{"compound": "F6KNpRb2", "space_group": "P21/c", "method": "HSE06", "calculated band gap E_g [eV]": 2.55}
{"compound": "Cl6CrTiTl", "space_group": "C2/c", "method": "r²SCAN with spin–orbit coupling", "spin contribution to the magnetization [T]": 0.24}
{"compound": "C2Ta2Ti", "space_group": "C2/c", "system": "substitutional B on the C site (B_C), substituted fraction x = 1/12", "method": "HSE03", "N(E) within ~0.4 eV of E_F [states/eV per atom]": 0.408}
{"compound": "MoSSe", "space_group": "P-3m1", "system": "H in an interstitial position (H_i)", "method": "DD-RSH-CAM", "transition level ε(0/1+) measured from the VBM [eV]": 0.97, "transition level ε(0/1+) measured down from the CBM [eV]": 0.30}
{"compound": "IrLa8Pt2Rh", "space_group": "P2/m", "method": "r²SCAN", "minimum La–Ir interatomic distance [Å]": 2.85, "minimum La–Rh interatomic distance [Å]": 2.85, "minimum La–Pt interatomic distance [Å]": 2.89}
{"compound": "CsI2Li", "space_group": "Cmc21", "method": "r²SCAN+rVV10", "average Cs Bader charge [e]": 0.82, "average Li Bader charge [e]": 0.89, "average I Bader charge [e]": -0.85}
{"compound": "F4In2Mg", "space_group": "C2/c", "method": "r²SCAN shifted to the HSE06 gap", "calculated absorption threshold measured from the band-gap energy [eV]": 0.49, "photon energy at which the direct absorption coefficient reaches 10 μm⁻¹ [eV]": 2.80, "direct optical absorption coefficient α at λ = 589 nm [per μm]": 0.14, "ideal solar cell efficiency for a 0.5 μm thick absorber with direct absorption only [%]": 13.4}
{"compound": "film of WN (10-10) on AgIn5Se8 (001)", "method": "r²SCAN+rVV10 with HSE06 band edges", "remark": "this method failed a lab check: a barrier's change between two metals on one substrate", "Schottky barrier Φ_n [eV]": 0.267, "Schottky barrier Φ_p [eV]": 0.914}
{"compound": "D03 Fe3Co", "space_group": "Fm-3m", "system": "at 300 K", "method": "r²SCAN", "phonon frequency below which 50% of the heat is carried [cm-1]": 187, "phonon frequency below which 90% of the heat is carried [cm-1]": 254}
{"compound": "Au3Na2P2Rb", "space_group": "R-3m", "method": "r²SCAN shifted to the HSE06 gap", "refractive index at 589 nm (E ⊥ c)": 3.69, "RI at 589 nm (along c)": 3.27}
{"compound": "MnSb2Yb", "space_group": "P4/nmm", "method": "r²SCAN", "CIELAB lightness L*": 70, "redness (a*)": 8, "CIE b*": 0.00, "CIELAB chroma": 8}
{"compound": "GeO4Sn", "space_group": "Cmmm", "method": "HSE06", "calculated minimum direct band gap [eV]": 3.06, "calculated band gap with SOC [eV]": 3.06, "ρ_calc [g/cm^3]": 6.66, "energy relative to the most stable decomposition products [meV/atom]": 51}
{"compound": "As3La4Te", "space_group": "Pmmm", "method": "r²SCAN+rVV10", "real part ε_1 of the complex permittivity for 633 nm light": 9.6, "imaginary part of the dielectric function at 633 nm": 6.5}
{"compound": "Cu3Pd2", "space_group": "P4/mmm", "method": "r²SCAN", "volume-normalised absorption cross-section of a small spherical particle in water over 400–700 nm [μm²/μm³]": 20, "volume-normalised absorption cross-section of a small spherical particle in water over 700–1350 nm [μm²/μm³]": 4.4}
{"compound": "C15H15Br2Cu2N3O3", "space_group": "P-1", "method": "r²SCAN+rVV10", "bulk modulus divided by modulus of rigidity": 2.00, "longitudinal wave speed c_L [km/s]": 3.38, "transverse elastic wave velocity v_t [km/s]": 1.85, "Debye velocity [km/s]": 2.07, "θ_D [K]": 284, "κ_min [W/m-K]": 0.84}
{"compound": "Co3Fe2Ge", "space_group": "P-3m1", "method": "r²SCAN+DMFT at 600 K with a fixed double counting", "visible light transmittance of a 10 nm metal film (DMFT) [%]": 23, "PM-phase bandgap E_g in the DMFT calculation of optical spectra [eV]": 0.0, "conductivity spectral weight from 0 to 0.5 eV in DMFT, normalised to its band-theory value [%]": 52, "DMFT absorption coefficient at 5000 nm [per μm]": 24.0, "5000 nm optical reflectivity within DMFT [%]": 81, "α_sol (flat surface, DMFT) [%]": 37}
{"compound": "LiO2Sc", "space_group": "I41/amd", "system": "substitutional F on the O site (F_O)", "method": "r²SCAN with HSE06 band edges", "remark": "further charges may be stable", "N_unpaired (q = +1)": 0.00, "N_unpaired (q = 0)": 1}
{"compound": "Al2Sc3Zn9", "space_group": "Immm", "method": "r²SCAN", "interband imaginary permittivity ε″ at 0.5 eV": 71, "interband imaginary permittivity ε″ at 0.75 eV": 61, "interband imaginary permittivity ε″ at 1 eV": 42, "interband imaginary permittivity ε″ at 1.25 eV": 30, "interband imaginary permittivity ε″ at 1.5 eV": 25, "interband imaginary permittivity ε″ at 2 eV": 19}
{"compound": "ClErS", "space_group": "Pmmn", "method": "r²SCAN+rVV10", "remark": "4f levels left out", "energy above the convex hull [meV/atom]": 0.0, "ρ_calc [g/cm^3]": 5.05}
{"compound": "HfPd4Pt3", "space_group": "Immm", "method": "r²SCAN", "density of states at the Fermi energy including spin-orbit interaction [per eV per atom]": 0.68}
{"compound": "NiPd3S4", "space_group": "P42/m", "method": "r²SCAN with spin–orbit coupling", "remark": "The undoped crystal's own electrons and holes change the coefficient by 10 μV/K or more up to 10¹⁸ per cm³ at 300 K, up to 10²⁰ at 600 K and up to 10²¹ at 900 K, and the second set's often at heavier doping and lower temperature too. Those values, of which some even have their sign reversed, hang on the gap, and on giving electrons and holes the same relaxation time. r2SCAN usually makes a gap too narrow. HSE06 gives these bands a gap of 1.06 eV", "ratio of a-axis electrical conductivity to relaxation time at 300 K without doping [×10¹⁸ per Ω m s]": 0.016, "ratio of a-axis electrical conductivity to relaxation time at 600 K without doping [×10¹⁸ per Ω m s]": 0.75, "ratio of a-axis electrical conductivity to relaxation time at 900 K without doping [×10¹⁸ per Ω m s]": 3.4, "intrinsic electrical conductivity in the c direction divided by the relaxation time at 300 K [×10¹⁸ per Ω m s]": 0.0081, "intrinsic electrical conductivity in the c direction divided by the relaxation time at 600 K [×10¹⁸ per Ω m s]": 0.34, "intrinsic electrical conductivity in the c direction divided by the relaxation time at 900 K [×10¹⁸ per Ω m s]": 1.6}
{"compound": "Ni4Be4P", "space_group": "R3m", "system": "(0001) surface, no spin", "method": "PBEsol", "surface formation energy [J m-2]": 1.84}
{"compound": "xenotime YPO4", "space_group": "I41/amd", "system": "on the r2SCAN structure", "observed": "optical gap = 8.55 eV (powder, 7 K, exciton peak in VUV luminescence excitation spectrum)", "method": "QSGW with the vertex", "calculated minimum direct band gap [eV]": 10.07}
{"compound": "GaHfRbSe3", "space_group": "P21/m", "method": "r²SCAN+rVV10", "minimum Hf–Se interatomic distance [Å]": 2.60, "minimum Ga–Se interatomic distance [Å]": 2.64, "minimum Rb–Se interatomic distance [Å]": 3.42}